monolayer SnO on Mg(0001)
functional: r2SCAN+rVV10
ideal work of separation (unrelaxed): 0.328 J/m2
interfacial separation d$_{int}$: 2.93 angstrom
WF of the contact: 3.90 eV
sheet-induced vacuum level shift: -0.232 eV

Ir$_{2}$AcGe$_{2}$ (P4/nmm, #129)
functional: r²SCAN
incompressibility: 152 GPa

Cd2ZnBe7Te10 (Pmm2), temperature: 300
functional: Boltzmann equation in r2SCAN+rVV10
r2SCAN BTE lattice thermal conductivity at 300 K, averaged over x, y and z: 8.66 W/m·K
κ$_{lat}$ along the lowest-conductivity axis (T = 300 K, r2SCAN+rVV10): 3.27 W/m·K
κ$_{L}$,max/κ$_{L}$,min (r2SCAN+vdW, 300 K): 3.5
mean phonon Γ/ω (r2SCAN+vdW, 300 K): 0.7 %
Wigner coherence term as a fraction of the total lattice thermal conductivity at 300 K (r2SCAN, Boltzmann transport): 1.52 %

crystalline Os3Cu on amorphous ZrO2 with 7 O/nm² between them
functional: r²SCAN
remark: a learned potential made the glass; this method failed its lab check
effective workfunction Φ$_{eff}$: 5.572 eV

SnBa$_{2}$S$_{4}$ (P2$_{1}$/c, #14), mobile holes (h⁺)
functional: HSE06 with spin–orbit coupling
highest power factor normalised by the relaxation time at 300 K: 7.7 ×10¹⁰ W/(m K² s)
highest power factor normalised by the relaxation time at 600 K: 7.5 ×10¹⁰ W/(m K² s)
highest power factor normalised by the relaxation time at 900 K: 6.8 ×10¹⁰ W/(m K² s)

GaRh$_{2}$Ba (R-3m, #166)
functional: r²SCAN
CIE L*: 73
redness (a*): -2
color parameter b*: 1
metric chroma C*$_{ab}$: 2

ordered CaSe$_{0.75}$S$_{0.25}$ (P2/c, #13), at 600 K
functional: r2SCAN+rVV10
intragranular κ$_{lat}$ along the a axis (grain size 100 nm): 3.1 W/m·K
grain-interior phonon thermal conductivity parallel to b at 100 nm grain size: 3.0 W/m·K
phonon thermal conductivity in the c direction inside one 100 nm grain: 3.2 W/m·K

Y$_{3}$PSb$_{2}$(100) surface (I4/mmm, #139), 6.3 Å film
functional: PET-OMAD-S (machine-learned potential)
specific surface energy: 1.22 J/m2

Fr2BaNb2O7 (C2/m)
functional: r²SCAN
average Bader charge of Fr: 0.86 e
average Bader charge of Ba: 1.59 e
average Bader charge of Nb: 2.81 e
average Bader charge of O: -1.28 e

schafarzikite-type NiSb$_{2}$O$_{4}$
functional: r2SCAN+U
occupation n_2p per O atom: 5.1
occupied O 2p band center relative to the valence band maximum: -3.36 eV

L12 Ni$_{3}$Pt (Pm-3m, #221)
functional: r²SCAN
average volume per atom: 11.9 Å^3/atom

MoKSbO$_{6}$ (Ima2, #46)
functional: r2SCAN shifted to the HSE06 gap
n$_{a}$(589 nm): 2.00
refractive index for 589 nm light polarised parallel to the b-axis: 2.04
refractive index along the c axis at 589 nm: 1.99

Dy3CuGeS7 (P63)
functional: r²SCAN
vibrational Helmholtz energy A$_{vib}$ at 50 K: 37 meV per atom
vibrational Helmholtz energy A$_{vib}$ at 100 K: 34 meV per atom
vibrational Helmholtz energy A$_{vib}$ at 200 K: 17 meV per atom
vibrational Helmholtz energy A$_{vib}$ at 298 K: -11 meV per atom
vibrational Helmholtz energy A$_{vib}$ at 600 K: -136 meV per atom
vibrational Helmholtz energy A$_{vib}$ at 1000 K: -360 meV per atom

MnErO$_{3}$ (Pnma, #62)
functional: r2SCAN+U
incompressibility: 181 GPa

Li2MnSiO4 (Pmn21), (010) surface, ending in Li2O2 over MnSiO
functional: r2SCAN+U
out-of-plane displacement of outer oxygen atoms (positive away from the slab centre): -0.07 angstrom
out-of-plane displacement of outer lithium atoms (positive away from the slab centre): -0.17 angstrom

2H-WS$_{2}$ (P6$_{3}$/mmc, #194)
functional: r2SCAN+rVV10
formation energy relative to the convex hull: 0.0 meV per atom
cohesive energy of the solid: 5.77 eV atom⁻¹
density: 7.58 g/cc
formation energy per atom including spin-orbit coupling: -0.892 eV atom⁻¹
observed: cohesive energy = 5.78 eV per atom, density = 7.5 g/cm³ (C7), formation enthalpy = -259.4 kJ/mol, or -0.8962 eV/atom (C7, 298.15 K)

CrNbC2 (Pmm2)
functional: r²SCAN
average volume per atom: 9.9 Å^3/atom

Fm-3m Pt(111) on P4/nmm CuMnAs(100), fit 3
functional: r2SCAN+rVV10
work of separation: 3.48 J/m2
shortest film–substrate distance: 2.47 angstrom
work function difference (film minus the substrate): 1.55 eV

amorphous In63W20Zn17 oxide
functional: r2SCAN with HSE06's shift
remark: a learned potential made the glass
theoretical optical band gap E$_{g}$ from the Tauc plot: 3.158 eV
RI at 633 nm: 2.114

Pt$_{3}$Co$_{13}$ (P-6m2, #187)
functional: Meep, on r2SCAN+rVV10
polarization extinction ratio (PER) of the wire grid at 365 nm: 28.2 dB
WGP transmission T (λ = 365 nm): 71 %

BiAg$_{3}$Ca$_{4}$ (R-3m, #166)
functional: r²SCAN
electronic density of states near the Fermi level (within about 0.4 eV): 0.489 states/eV per atom
shear modulus (VRH average): 17.54 GPa
aggregate Young's modulus Y (VRH): 45.29 GPa
elastic constant C$_{11}$: 70.82 GPa
elastic constant C$_{12}$: 30.54 GPa
elastic constant C$_{13}$: 24.28 GPa

SrZn$_{2}$As$_{2}$ (0001) (P-3m1) covered by lanthanum fluoride selenide (0001) (P6$_{3}$/mmc)
functional: r2SCAN+rVV10 with HSE06 band edges
barrier height for holes going from the film to the substrate: -0.41 eV
barrier height for electrons going from the substrate to the film: 0.95 eV

AcLiPH (P4/nmm, #129)
functional: HSE06
theoretical minimum direct energy gap: 1.30 eV
theoretical band gap with SOC: 1.23 eV
theoretical E$_{g}$^dir (with SOC): 1.26 eV

SnBe$_{2}$SiAs$_{4}$ (I-4, #82), substitutional Al impurity at the Si site (Al$_\text{Si}$)
functional: HSE06
acceptor level (0/−1) above E$_{v}$: 0.03 eV
acceptor level (0/−1) below E$_{c}$: 1.28 eV

Rh$_{5}$CrAs (P4/mmm, #123)
functional: r²SCAN
occupation n_3d per Cr atom: 4.8
E$_{F}$-referenced center of mass of the occupied Cr 3d partial DOS: -2.33 eV
occupation n_4d per Rh atom: 8.2
E$_{F}$-referenced center of mass of the occupied Rh 4d partial DOS: -2.82 eV
occupation n_4s per As atom: 1.5
E$_{F}$-referenced center of mass of the occupied As 4s partial DOS: -12.63 eV

AgCa$_{2}$Sr (P4mm, #99)
functional: HSE06
electronic density of states near the Fermi level (within about 0.2 eV): 0.828 states/eV per atom
average Fermi velocity: 3.965 10⁵ m/s

Sr3CaRhO6 (R-3c)
functional: r²SCAN
electron effective mass in the ab plane: 5.7 m0
effective electron mass in the c direction: 7.2 m0

SrGeTeO$_{6}$ (P312, #149)
functional: r²SCAN
average volume per atom: 13.5 Å^3/atom
observed: volume = 13.34 Å³/atom (diffraction)

ZrCaO$_{3}$ (I4/mcm, #140)
functional: MACE-MPA-0 (machine-learned potential)
remark: without LO-TO splitting
ω$_{max}$(Γ): 791 cm⁻¹

Cr$_{5}$B$_{3}$ (101) (I4/mcm) with a titanium disilicide (010) (Fddd) overlayer
functional: r2SCAN+rVV10
work of separation: 4.19 J/m2
shortest film–substrate distance: 1.92 angstrom
work function difference (film minus the substrate): -0.34 eV

C$_{12}$H$_{24}$MgO$_{2}$ (P-1, #2), electron transport
functional: HSE06 with spin–orbit coupling
thermoelectric power (TEP) at 900 K with doping of 1e+18 per cubic centimetre: -756 μV K⁻¹
thermoelectric power (TEP) at 900 K with doping of 1e+19 per cubic centimetre: -558 μV K⁻¹
thermoelectric power (TEP) at 900 K with doping of 1e+20 per cubic centimetre: -360 μV K⁻¹
thermoelectric power (TEP) at 900 K with doping of 1e+21 per cubic centimetre: -161 μV K⁻¹

Rh$_{3}$Hf$_{2}$Sc$_{2}$ (R-3m, #166)
functional: r²SCAN
400–700 nm absorption cross section per volume of a sphere in water in the small-particle limit: 17 μm²/μm³
700–1350 nm absorption cross section per volume of a sphere in water in the small-particle limit: 5.1 μm²/μm³